First-principles data

Cs1 K2 La1 O8 V2 (P21/m, monoclinic) / HSE06 / calculated least direct gap: 5.35 eV / calculated band gap with spin-orbit coupling: 5.33 eV
LiAgZn2F6 (C2/c) / r2SCAN / calculated least direct gap: 2.43 eV
K3ZnBr5 (I4/mcm) / HSE06 / calculated least direct gap: 4.89 eV / calculated band gap with spin-orbit coupling: 4.66 eV
Ca2MgP2 (Cmc21) / HSE06 / calculated least direct gap: 2.39 eV / calculated band gap with spin-orbit coupling: 2.11 eV
BeTe (F-43m), on the r2SCAN structure / an optimally tuned hybrid with spin-orbit coupling / calculated least direct gap: 4.60 eV [experiment: smallest direct gap 4.1 eV (zinc blende, 300 K, optical reflection)]
Cs2 Re2 S5 (R-3c, rhombohedral) / HSE06 / calculated least direct gap: 1.79 eV / calculated band gap with spin-orbit coupling: 1.68 eV / calculated least direct gap with spin-orbit coupling: 1.68 eV
O12 Pr5 Ta2 (C2/m, monoclinic) / HSE06 (remark: 4f levels left out) / calculated least direct gap: 1.69 eV
C18H10Cl2O2S2 (P-1, triclinic) / HSE06 / calculated least direct gap: 2.01 eV / calculated band gap with spin-orbit coupling: 1.99 eV [experiment: optical gap 2.08 eV (295 K, optical spectroscopy)]
GaAlO3 (Pna21) / HSE06 / calculated least direct gap: 5.29 eV / calculated band gap with spin-orbit coupling: 5.29 eV [experiment: GaAlO3 (alloy, R-3c): band gap 6.45 eV (film, XPS energy-loss onset)]
rubidium pentafluoroaluminate (Rb2AlF5) (P4/mmm, tetragonal) / HSE06 / calculated least direct gap: 8.37 eV
C15H19ClN2OS (P-1) / HSE06 / calculated least direct gap: 3.62 eV / calculated band gap with spin-orbit coupling: 3.59 eV
In1 Na1 O8 Se2 (C2/m, monoclinic) / HSE06 / calculated least direct gap: 4.63 eV / calculated band gap with spin-orbit coupling: 4.50 eV
Li3 Pa3 Se8 (R-3m, rhombohedral) / HSE06 / calculated least direct gap: 0.33 eV
C14H28CoN2O16P4 (P-1, triclinic) / HSE06 / calculated least direct gap: 5.04 eV
BaV2O6·H2O (P212121, orthorhombic), geometry optimized with r2SCAN / B3LYP (remark: it relaxed far from the starting structure) / calculated least direct gap: 5.05 eV
Cl8 Mn1 Na2 Tl1 (P-1, triclinic) / HSE06 / calculated least direct gap: 2.32 eV / calculated band gap with spin-orbit coupling: 2.30 eV